Calculations on the lead zinc telluride Pb4ZnTe5 [C2/m] with GFN1-xTB (tight binding) yield a mean atomic volume of 29.1 Å³/atom.

Calculations on Mg(HSeO3)2·4H2O [C2/c] with r²SCAN+rVV10 yield a mean atomic volume of 10.2 Å³/atom.

Calculations on Cu2Se3 [Immm] with MACE-MPA-0 (machine-learned potential) yield a mean atomic volume of 19.9 Å³/atom.

Calculations on rock-salt tin(II) selenide [Fm-3m] with BEEF-vdW yield a mean atomic volume of 28.7 Å³/atom. In experiments on it, the volume is 27.27 Å³/atom (diffraction).

With DFT-r2SCAN, we obtain for the yttrium copper fluoride YCu2F6 [C2/m] a mean atomic volume of 13.5 Å³/atom.

With DFT-r2SCAN, we obtain for Rb3PuV2O8 [P-3m1] a mean atomic volume of 18.0 Å³/atom.

Calculations on In2AlN3 [P-3m1] with SCAN yield a mean atomic volume of 11.1 Å³/atom.

With r²SCAN+rVV10, we obtain for rhombohedral boron nitride a mean atomic volume of 8.8 Å³/atom. In the lab, BN (F-43m) shows a volume of 5.91 Å³/atom (diffraction).

Calculations on perovskite cadmium titanium oxide [Pnma] with DFT-r2SCAN yield a mean atomic volume of 11.0 Å³/atom. Experiment gives CdTiO3 (Pna21) a volume of 11.03 Å³/atom (diffraction).

With r²SCAN+rVV10, we obtain for Cs6HF5 [C2/m] a mean atomic volume of 26.9 Å³/atom.

With r²SCAN+rVV10, we obtain for the yttrium ruthenium oxide YRu3O9 [Cmc21] a mean atomic volume of 12.4 Å³/atom.

Calculations on Ge2 Pb1 Si8 Sn1 [P1] (biaxial ε∥ = +2.4%, (010) plane) with DFT-r2SCAN yield a mean atomic volume of 23.7 Å³/atom.

Calculations on the La-Ni-Zn-Ga compound LaNiZnGa2 [Imm2] with DFT-r2SCAN yield a mean atomic volume of 18.6 Å³/atom.

Calculations on the Ti-Hf-Al compound Ti6HfAl [P-6m2] with r²SCAN+SOC yield a mean atomic volume of 17.7 Å³/atom.

Calculations on the nickel selenide Ni2Se [Cmcm] with rVV10 yield a mean atomic volume of 16.0 Å³/atom.

With DFT-r2SCAN, we obtain for Zr8Al [I4/mmm] a mean atomic volume of 22.4 Å³/atom.